DFT results

[r2SCAN] RbH3As4O12 in P1, #1: theoretical Eg (direct) = 3.91 eV
[HSE06] AgCu2F8 in I222: theoretical Eg (direct) = 2.21 eV
[HSE06] RbCaSb in P4/nmm, #129: theoretical Eg (direct) = 2.39 eV
[HSE06] TlCa2PuBr8 in P2/m, #10: theoretical Eg (direct) = 2.65 eV
[HSE06] KZrVO5 in C2/c: theoretical Eg (direct) = 4.00 eV, theoretical band-gap energy (incl. SOC) = 4.00 eV
[GW (G0W0@r2SCAN)] BaGa(BO3)F2 in P63/m, #176: theoretical Eg (direct) = 9.02 eV, Z_VBM = 0.80, quasiparticle weight at the conduction band minimum = 0.86, theoretical band-gap energy (incl. SOC) = 8.61 eV, theoretical lowest direct bandgap including spin-orbit interaction = 9.00 eV
[r2SCAN+rVV10] Sb(SeO3)F in P21/m, #11: theoretical Eg (direct) = 4.14 eV, theoretical band-gap energy (incl. SOC) = 3.93 eV
[HSE06] Li2CaSnF8 in I-4, #82: theoretical Eg (direct) = 7.42 eV, theoretical band-gap energy (incl. SOC) = 7.24 eV, theoretical lowest direct bandgap including spin-orbit interaction = 7.41 eV
[r2SCANh] Ag6Sn9GeP12 in I-4, #82: theoretical Eg (direct) = 0.99 eV, calculated density = 5.62 g cm⁻³, energy relative to the most stable decomposition products = 20 meV/atom
[HSE06] C16H13Br2ClN2O3 in P21, #4: theoretical Eg (direct) = 4.40 eV, theoretical band-gap energy (incl. SOC) = 4.39 eV
[HSE06] Si-I: theoretical Eg (direct) = 3.31 eV, calculated density = 2.32 g cm⁻³, energy relative to the most stable decomposition products = 0 meV/atom; vs observed: smallest direct gap = 3.4 eV (diamond, approximate), density = 2.3 g/cm³ (298 K, rounded value)
[GW (G0W0@r2SCAN)] Zn2InPN4 in Pmn21, #31: theoretical Eg (direct) = 3.02 eV, Z_VBM = 0.78, quasiparticle weight at the conduction band minimum = 0.82, theoretical band-gap energy (incl. SOC) = 2.98 eV, theoretical lowest direct bandgap including spin-orbit interaction = 3.02 eV
[HSE06] CaAgScCl6 in P-31c: theoretical Eg (direct) = 4.48 eV, theoretical band-gap energy (incl. SOC) = 4.40 eV
[r2SCAN+U] ZrTiVO6 in Pna21: theoretical Eg (direct) = 1.21 eV
[HSE06] Na2Os2O7 in Imma, #74: theoretical Eg (direct) = 0.82 eV
[HSE06] C12H15NO2 in P21: theoretical Eg (direct) = 5.28 eV, theoretical band-gap energy (incl. SOC) = 5.28 eV
[HSE06] K4Mg3H10 in I4/mmm, #139: theoretical Eg (direct) = 4.83 eV
[r2SCAN+rVV10] KHgBrF2 in P21/m: theoretical Eg (direct) = 2.76 eV, theoretical band-gap energy (incl. SOC) = 2.66 eV
[HSE06] PaOsSb in F-43m, #216: theoretical Eg (direct) = 0.80 eV
[HSE06] Tl6SnBr8 in R-3, #148: theoretical Eg (direct) = 3.28 eV, theoretical band-gap energy (incl. SOC) = 2.99 eV, theoretical lowest direct bandgap including spin-orbit interaction = 3.03 eV
[HSE06] GdCrSeO6 in P-31c, #163: theoretical Eg (direct) = 3.80 eV
[r2SCAN+U+rVV10] Cr3SeBr7 in P3m1: theoretical Eg (direct) = 1.79 eV
[HSE06] ordered Ba0.5Sr0.5S in R3m, #160: theoretical Eg (direct) = 3.74 eV, theoretical band-gap energy (incl. SOC) = 3.31 eV
[HSE06] SiO2 in C2/m, #12: theoretical Eg (direct) = 7.35 eV, theoretical band-gap energy (incl. SOC) = 7.35 eV; vs observed: SiO2 (P42/mnm): optical gap = 8.75 eV (single crystal, 290 K, optical absorption threshold); SiO2 (quartz, P3121): band gap = 9.0 eV (approximate)
[HSE06] NaFeZr2F11 in C2/m, #12: theoretical Eg (direct) = 3.80 eV
[HSE06] Ba2CrNbO6 in P63/mmc, #194: theoretical Eg (direct) = 3.30 eV
[B3LYP] NdFeO3 in Pnma, on the r2SCAN+U structure (remark: 4f levels left out): theoretical Eg (direct) = 3.55 eV; vs observed: optical gap = 2.06 eV (orthorhombic)
[HSE06] Ge(TeO3)2 in P21/c, #14: theoretical Eg (direct) = 5.54 eV, theoretical band-gap energy (incl. SOC) = 5.41 eV, calculated density = 5.06 g cm⁻³, energy relative to the most stable decomposition products = -17 meV/atom
[HSE06] RbGd(SeO4)2 in C2/m: theoretical Eg (direct) = 6.12 eV
[HSE06] Ag2AuAsSe4 in I-4, #82: theoretical Eg (direct) = 0.06 eV, theoretical band-gap energy (incl. SOC) = 0.00 eV
[r2SCAN+rVV10] Ruddlesden-Popper Sr2HfO4 in I4/mmm, #139, no spin: theoretical Eg (direct) = 4.35 eV
[HSE06] Ba2SiTe2S2 in P21/m: theoretical Eg (direct) = 2.55 eV, theoretical band-gap energy (incl. SOC) = 2.16 eV, theoretical lowest direct bandgap including spin-orbit interaction = 2.42 eV